When LiSrSb (No. 62) is calculated with DFT (PBE), the formation energy is -0.97 eV/atom.

When the (10-1) surface of Zr11Te8 (P2/m) is calculated with r2SCAN+rVV10, the surface energy is 1.05 J/m2.

We ran DFT (PBE) on ordered In0.5Al0.5N (No. 156) (under uniaxial strain of +3% in the [0001] direction) and found that its lowest optical phonon at the zone centre (negative if imaginary) is 143.0 cm⁻¹.

We ran derived from G0W0 with the Wannier-Mott model (from r2SCAN) on wurtzite ZnS (No. 186) and found that its calculated mismatch between the optical gap and 2.5 eV is 1.19 eV.

As measured, BP (zincblende, F-43m) has an electron mass of 0.67 m_e (300 K). We ran DFT (PBEsol) on wurtzite BP and found that its electron effective mass is 0.34 m_e.

When Mn2B6O11 (No. 100) (double counting: following, kelvin: 600) is calculated with PBEsol+DMFT at 600 K, the magnetic ions' share of the states at the poorer edge of the gap by DMFT, taken as 0 if there is no gap or a wide band sets it is 58 % and the mean lasting moment of the Mn atoms by DMFT is 4.9 μB.

We ran PW91+SOC on B11 ZrAg and found that its density of states within about 0.2 eV of the Fermi level is 0.559 states/eV per atom and its mean Fermi velocity is 4.998 10⁵ m/s.

When Sr2AlAsO6 (No. 225) is calculated with DFT (r2SCAN), the volume is 10.7 Å³/atom.

When Mg2Zn (I4/mmm) is calculated with DFT (r2SCAN), the share of sunlight that a flat surface absorbs is 14 %, the plasmonic quality −ε1/ε2 at 633 nm is 2.10, the reflectance at 633 nm is 87 %, the transmittance of daylight through a film 10 nm thick is 17 %, the contrast of the reflectance between polarisations at 633 nm is 1 points and the ratio of the second-greatest to the greatest of the three principal plasma energies is 0.95.

When 10^17.2 cm⁻³ Ga-doped silicon grown at a temperature of 850 °C is calculated with VASP (PBEsol with hybrid band edges) (remark: an upper limit), the log10 of the compensating charge per cm³ is 12.

When ZnTe:Ag (32% MgTe, [Ag] = 10^17.3 cm⁻³, growth temperature 600 °C, anion share 1) is calculated with VASP (PBEsol) (remark: in holes, at the solubility limit), the log10 of the doping limit per cm³ is 19.23.

In the lab, Cd0.5Zn0.5Se (alloy, F-43m) shows a band gap of 2.1 eV (experimental value quoted from Adachi's 2009 compilation). We ran GW (G0W0@PBE) on ordered Cd0.5Zn0.5Se (No. 115) and found that its calculated band gap is 1.57 eV.